With r2SCAN meta-GGA, we obtain for hexagonal CsGaGeO4 in P6_3 an electron effective mass in the ab plane of 0.41 m_0 and a c-axis electron effective mass of 0.38 m_0. With r²SCAN+rVV10, we obtain for rhombohedral AsGaGeLaO2YZn in R3m a bulk modulus K of 93 GPa. Calculations on tetragonal CoMn2Ni9 in P4/mmm with r2SCAN meta-GGA (remark: metallic, and in good metals electrons carry most of the heat) yield a K/G of 1.96, a vl of 6.04 km/s, a transverse sound velocity of 3.33 km/s, a Debye velocity of 3.71 km/s, a TD of 496 K and an amorphous limit of the lattice thermal conductivity of 1.4 W/m·K. Calculations on monoclinic Ba2BrIO in C2/m with r²SCAN+D4 yield a lowest zone-center optical phonon frequency (negative if imaginary) of 31.00 cm-1, a one-third of the trace of the high-frequency dielectric tensor of 3.087 and a mean long-wavelength refractive index of 1.757. With r2SCAN meta-GGA, we obtain for orthorhombic AgCa6Ir2 in Immm a ρ × λ (worst axis) of 36.5 ×10⁻¹⁶ Ω m². With HSE06 hybrid DFT, we obtain for triclinic C10H7F3O3 in P-1 a calculated minimum direct band gap of 3.77 eV and a calculated band gap in the presence of spin-orbit coupling of 3.77 eV. With HSE06+BSE, we obtain for triclinic C9H11NS3 in P1 a binding energy of the lowest zero-momentum exciton of 2.162 eV and an optical gap (lowest bright exciton) of 2.893 eV. Calculations on electrons in HgAsP in R3m with HSE06+SOC yield a S at carrier concentration 1e+18 cm⁻³ and T = 300 K of -382 uV/K, a S at carrier concentration 1e+19 cm⁻³ and T = 300 K of -200 uV/K, a S at carrier concentration 1e+20 cm⁻³ and T = 300 K of -100 uV/K and a S at carrier concentration 1e+21 cm⁻³ and T = 300 K of -34 uV/K. With r2SCAN meta-GGA, we obtain for orthorhombic Al2BaSi2 in Pnma a N(EF) of 0.071 per eV per atom. Calculations on rhombohedral I2OPa in R3m with r²SCAN+rVV10 yield a M_tot (monolayer) of 1 μB per formula unit, a single-layer thickness (outermost atoms, center to center) of 4.76 angstrom, a strain ε of the layer when freed from the bulk of 0.0 %, an interlayer distance in the bulk crystal of 8.24 angstrom and a minimum interlayer atom–atom distance of 4.15 angstrom. With r2SCAN meta-GGA, we obtain for monoclinic FePd8Pt2 in C2/m a N_3d(EF) of Fe in states/(eV·Fe atom) of 0.39, a N_4d(EF) of Pd in states/(eV·Pd atom) of 0.88 and a N_5d(EF) of Pt in states/(eV·Pt atom) of 1.21. With HSE06 hybrid DFT, we obtain for hexagonal CoGa3Zr2 in P6_3/mmc (remark: doubtful: it includes the strain energy of another functional's geometry) an enthalpy of formation of -0.45 eV atom⁻¹. Calculations on monoclinic Ca2CoNiO12Si4 in C2 (T = 300 K) with r²SCAN+U yield a frequency at 50% cumulative lattice thermal conductivity of 88 cm-1 and a frequency at 90% cumulative lattice thermal conductivity of 263 cm-1. Calculations on rhombohedral B12Br12Cs2 in R-3 with r²SCAN+rVV10 yield a number of 5p electrons per cesium atom in filled states of 6.0, a centre of gravity of the occupied Cs 5p states with respect to the top of the valence band of -6.83 eV, a number of 2p electrons per boron atom in filled states of 2.3, a number of 4p electrons per bromine atom in filled states of 5.2 and a centre of gravity of the occupied Br 4p states with respect to the top of the valence band of -1.76 eV. With r²SCAN+U, we obtain for trigonal Ba3NiO9Sb2 in P-3m1 a basal-plane hole effective mass of 1.8 m_0 and an effective mass of holes in the c direction of 9.0 m_0. With r²SCAN-L, we obtain for rhombohedral C2Hf3Mo2N3 in R3m (P = 2.5 GPa) a calculated energy band gap of 0.00 eV. With r2SCAN meta-GGA, we obtain for hexagonal magnesium oxide in P6_3/mmc (T = 600 K) a lattice thermal conductivity κL of 10 W/m·K, an isotopically pure lattice thermal conductivity of 11 W/m·K, a lattice thermal conductivity κL for 100 nm grains of 9.5 W/m·K, a phononic thermal diffusivity of 2.6 mm²/s, a CV per unit volume of 4.09 MJ/(m³ K) and a Cv-weighted anharmonic phonon linewidth as % of frequency of 2.5. Calculations on hexagonal LaRhSn in P-62m with r2SCAN meta-GGA yield an EFG tensor eigenvalue Vzz for La of 9.26 ×10²¹ V/m², an asymmetry parameter η of the La EFG tensor of 0.76, a La NQCC (absolute value) of 46.1 MHz, a highest nuclear quadrupole resonance frequency of lanthanum of 9.27 MHz, an EFG tensor eigenvalue Vzz for Sn of -8.88 ×10²¹ V/m² and an asymmetry parameter η of the Sn EFG tensor of 0.80. With r2SCAN meta-GGA, we obtain for orthorhombic Cu2Ge4La3Ru2 in Immm an interband ε2 at 3 eV of 12 and an interband ε2 at 5 eV of 9.5. Calculations on P-3m1 TiTe2(0001) on R-3m RbNdS2(10-14) with r²SCAN+rVV10 with HSE06 band edges (remark: this method failed a lab check: a barrier's change between two metals on one substrate; 4f levels left out) yield a barrier height ΦBn of 2.31 eV and a barrier height ΦBp of 0.765 eV. Calculations on monoclinic CoGaInO4(001) in P2/m with r2SCAN meta-GGA yield a surface ionization energy of 5.26 eV. With Boltzmann equation in r²SCAN, we obtain for tetragonal Al3As2CuSe2 in P-4m2 a Wigner coherence term as a fraction of the total lattice thermal conductivity at 300 K (r2SCAN, Boltzmann transport) of 0.78 %, a ratio of largest to smallest principal lattice thermal conductivity at 300 K from the phonon Boltzmann equation at the r²SCAN level of 2.09, a minimum over directions of the lattice thermal conductivity κl at 300 K from r2SCAN Boltzmann transport of 5.91 W/m·K, an average phonon linewidth-to-frequency ratio at 300 K from the Boltzmann transport equation with r2SCAN of 1.07 %, a κl,avg (300 K, phonon BTE, r2SCAN) of 10.21 W/m·K and a r2SCAN orientationally averaged lattice thermal conductivity κ_lat for 20 nm grains at 300 K of 2.8 W/m·K. With r2SCAN meta-GGA, we obtain for tetragonal AgAl5Pd4 in P4/mmm an enthalpy of formation of -0.72 eV atom⁻¹. Calculations on tetragonal CoLi7N4 in P4_2/nmc with HSE06 hybrid DFT yield a calculated minimum direct band gap of 1.90 eV and a calculated band gap in the presence of spin-orbit coupling of 1.76 eV. Calculations on Rb2Cd3Br8 in C2/m with r²SCAN+rVV10 yield a number of 4p electrons per rubidium atom in filled states of 6.0, a centre of gravity of the occupied Rb 4p states with respect to the top of the valence band of -9.12 eV, a number of 4d electrons per cadmium atom in filled states of 10, a centre of gravity of the occupied Cd 4d states with respect to the top of the valence band of -6.90 eV, a number of 4p electrons per bromine atom in filled states of 5.7 and a centre of gravity of the occupied Br 4p states with respect to the top of the valence band of -1.15 eV. Calculations on tetragonal Cd5Se4Te(100) in I-4 (14.6 Å thick film) with HSE03 yield a surface ionization energy of 5.92 eV. With r2SCAN meta-GGA, we obtain for Ca2Ti3O8 in C2/m a largest principal value of the lattice thermal conductivity tensor at 300 K calculated with the r²SCAN functional of 3.33 W/m·K. Calculations on orthorhombic BrCl2O2Rb7 in Imm2 with r²SCAN+rVV10 shifted to the HSE06 gap yield a calculated blueshift of the absorption onset from the bandgap of 0.27 eV, a direct absorption onset at α = 10 μm⁻¹ of 5.15 eV, a direct optical absorption coefficient α at λ = 589 nm of 0.00 per μm and an ideal solar conversion efficiency of a 0.5 micron thick PV cell without phonon-assisted absorption of 14.6 %. With r2SCAN meta-GGA, we obtain for orthorhombic Fe5InMnScSn5(001) in Cmmm (slab: large) a r2SCAN-calculated fluorine adsorption energy ΔE_F of -0.98 eV. In experiments on K2O (Fm-3m), the volume is 22.22 Å³/atom (diffraction). With r²SCAN+rVV10, we obtain for antifluorite K2O in Fm-3m a volume per atom of 21.1 Å3/atom. Calculations on chalcopyrite GeMgSb2 with N12 yield a calculated Eg (direct) of 0.258 eV. With r²SCAN with HSE06 band edges, we obtain for As on Te's site in RuTe2 in Pa-3 an E(+1/-1) - E_VBM of 0.49 eV and an E_CBM - E(+1/-1) of 0.25 eV.